Simulation summary

Calculations on CNiY in No. 131 with r2SCAN, Reuss's bound at 300 K yield a Reuss bulk modulus KR at 300 K (r2SCAN) of 136.4 GPa.
With r2SCAN, Reuss's bound at 300 K, we obtain for B₆ScTi₂ in No. 191 a Reuss bulk modulus KR at 300 K (r2SCAN) of 225 GPa.
With r2SCAN, Reuss's bound at 300 K, we obtain for CaAl2Sb2O7 in R32 a Reuss bulk modulus KR at 300 K (r2SCAN) of 65 GPa.
Calculations on ZnV2O6 in P-1 with r2SCAN, Reuss's bound at 300 K yield a Reuss bulk modulus KR at 300 K (r2SCAN) of 78.2 GPa. Measurements on ZnV2O6 (monoclinic ambient phase, C2/m) find a bulk modulus of 129 GPa (300 K, high-pressure synchrotron powder XRD).
Calculations on Al₂BiTe₂ in No. 164 with r2SCAN+D4, Reuss's bound at 300 K yield a Reuss bulk modulus KR at 300 K (r2SCAN) of 15 GPa.
With r2SCAN, Reuss's bound at 300 K, we obtain for BMgRu in No. 70 a Reuss bulk modulus KR at 300 K (r2SCAN) of 162.2 GPa.
With r2SCAN+rVV10, Reuss's bound at 300 K, we obtain for cubic cadmium selenide in No. 216 a Reuss bulk modulus KR at 300 K (r2SCAN) of 53 GPa. In the lab, CdSe (P63mc) shows a bulk modulus of 53 GPa.
Calculations on CuIn₂LiS₄ in No. 82 with r2SCAN, Reuss's bound at 300 K yield a Reuss bulk modulus KR at 300 K (r2SCAN) of 53 GPa.